KNiF5 in Pna21, #33 by r²SCAN, harmonic, at constant volume -> isochoric heat capacity at 298 K from r2SCAN harmonic lattice dynamics 140.7 J/(mol K)
BaMoO4 in P21/m, #11 by DFT-PBEsol -> softest optical mode frequency at q = 0 (negative if unstable) 46.98 cm⁻¹, direction-averaged optical dielectric constant 3.575, average linear CTE at 300 K 19.09 ×10⁻⁶ K⁻¹, Grüneisen constant γ at 300 K 1.043, Cp at 300 K 118.92 J/(mol K), entropy (298.15 K) 160.14 J/(mol K) [experimental value: BaMoO4 (I41/a): linear thermal expansion coefficient 8.53 10⁻⁶/K (powder, 298 to 1273 K, high-temperature X-ray diffraction), heat capacity 114.7 J/(mol K) (298 K); BaMoO4 (tetragonal, I41/a): standard entropy 146.9 J/(mol K) (298 K)]
Sc4Co2Ni in R-3m, #166 by DFT-r2SCAN -> energy above the convex hull 94 meV atom⁻¹, E_coh 4.54 eV per atom, D(EF) 0.55 per eV per atom, bare Sommerfeld coefficient 9.03 mJ/(mol K²), density 4.95 g/cm³
Ti5TaC6 in C2/m by PBEsol+DMFT at 600 K with a fixed double counting -> magnetic-ion share of the DMFT DOS at the gap edge where that share is smaller (0 if gapless or if a wide band sets the gap) 0.00 %, electronic heat capacity coefficient by DMFT 6 mJ/(mol K²)
YbCoGe2 in Cmcm by DFT-r2SCAN -> CV,m at 50 K 36.8 J/(mol K), CV,m at 100 K 67.6 J/(mol K), CV,m at 200 K 88.8 J/(mol K), CV,m at 298 K 94.4 J/(mol K), CV,m at 600 K 98.4 J/(mol K), CV,m at 1000 K 99.2 J/(mol K)
Fe6CN2 in P-31m, at 5 GPa by PBEsol+DMFT -> Sommerfeld constant 76.050 mJ/(mol K²)
Cu5Co6Ga in Cmmm, #65 by PBEsol+DMFT -> Sommerfeld constant 214.8 mJ/(mol K²)
Mn3InAl5 in P4/nmm, #129, element: In by PET-OMat, harmonic, at constant volume, on a structure that the potential relaxed and DFT didn't -> harmonic heat capacity at 298 K by a learned potential 201.6 J/(mol K)
Sc3SeS3 in I4132, #214 by DFT-r2SCAN -> energy above the convex hull 48 meV atom⁻¹, E_coh 5.46 eV per atom, D(EF) 0.38 per eV per atom, bare Sommerfeld coefficient 6.30 mJ/(mol K²), density 3.48 g/cm³
PtScTaO6 in P42nm, #102 by DFT-r2SCAN -> phonon contribution to the entropy (T = 50 K) 9.0 J/(mol K), phonon contribution to the entropy (T = 100 K) 36.0 J/(mol K), phonon contribution to the entropy (T = 200 K) 100.8 J/(mol K), phonon contribution to the entropy (T = 298 K) 159.3 J/(mol K), phonon contribution to the entropy (T = 600 K) 291.6 J/(mol K), phonon contribution to the entropy (T = 1000 K) 400.5 J/(mol K)
NbAl2 in P6/mmm, #191 by PBEsol+DMFT -> Sommerfeld constant 4.608 mJ/(mol K²)
In2BiSb in I-42d, #122 by r²SCAN+rVV10 -> energy above the convex hull 2 meV atom⁻¹, E_coh 2.78 eV per atom, D(EF) 0.004 per eV per atom, bare Sommerfeld coefficient 0.04 mJ/(mol K²), density 6.42 g/cm³, SOC-corrected formation energy -0.111 eV per atom
Y3CoCu2 in Pnma, #62 by DFT-r2SCAN -> energy above the convex hull 67 meV atom⁻¹, E_coh 4.28 eV per atom, D(EF) 0.67 per eV per atom, bare Sommerfeld coefficient 9.48 mJ/(mol K²), density 5.81 g/cm³
PdPtBi2O8 in P2/m, +0.5% biaxial strain in the (100) plane by PBEsol+DMFT -> Sommerfeld constant 12.70 mJ/(mol K²)
melt-quenched amorphous Si0.4C0.6 (density 2.815 g/cm³) by r²SCAN+rVV10 (remark: a learned potential made the glass) -> vibrational entropy at 300 K 1.152 k_B per atom, ZPE 109 meV atom⁻¹
Ag3In2SbSe6 in P-3m1 by DFT-r2SCAN -> energy above the convex hull 49 meV atom⁻¹, E_coh 2.98 eV per atom, D(EF) 0.14 per eV per atom, bare Sommerfeld coefficient 3.8 mJ/(mol K²), density 6.94 g/cm³, SOC-corrected formation energy -0.385 eV per atom
BaLa3Ru in C2/m, #12 by DFT-r2SCAN -> energy above the convex hull 77 meV atom⁻¹, E_coh 4.17 eV per atom, D(EF) 1.23 per eV per atom, bare Sommerfeld coefficient 14.45 mJ/(mol K²), density 5.53 g/cm³
SrCaIrRh3 in R3m, #160, +3% biaxial strain in the (11-20) plane, other dimensions held by PBEsol+DMFT -> Sommerfeld constant 22.056 mJ/(mol K²)
IOF3 in P212121 by r²SCAN+rVV10 -> CV,m at 50 K 29.0 J/(mol K), CV,m at 100 K 55.5 J/(mol K), CV,m at 200 K 86.0 J/(mol K), CV,m at 298 K 101.5 J/(mol K), CV,m at 600 K 117.5 J/(mol K), CV,m at 1000 K 122.0 J/(mol K)
Zr2VZn in P4/mmm, #123 by DFT-r2SCAN -> energy above the convex hull 0.0 meV atom⁻¹, E_coh 4.56 eV per atom, D(EF) 0.37 per eV per atom, bare Sommerfeld coefficient 3.52 mJ/(mol K²), density 6.54 g/cm³
Sc2AsSe in Pmmn, #59 by DFT-r2SCAN -> softest optical mode frequency at q = 0 (negative if unstable) 95.39 cm⁻¹, average linear CTE at 300 K 11.29 ×10⁻⁶ K⁻¹, Grüneisen constant γ at 300 K 1.553, Cp at 300 K 96.12 J/(mol K), entropy (298.15 K) 125.28 J/(mol K)
Y2Fe3Ir2B4 in Fmmm, #69 by DFT-r2SCAN -> energy above the convex hull 95 meV atom⁻¹, E_coh 6.06 eV per atom, D(EF) 0.48 per eV per atom, bare Sommerfeld coefficient 12.4 mJ/(mol K²), density 8.95 g/cm³, SOC-corrected formation energy -0.488 eV per atom
AuSn4 in which Cu and Zn respectively replace 2 of 4 Au and 5 of 16 Sn atoms by DFT-r2SCAN (remark: it fails the test of stability) -> excess volume relative to the pure elements 4.34 %, ΔHf -0.0180 eV/atom, formation energy relative to competing phases 0.072 eV/atom
TaRu5Si4 in P4/mmm, #123, at 8 GPa by PBEsol+DMFT -> Sommerfeld constant 8.26 mJ/(mol K²)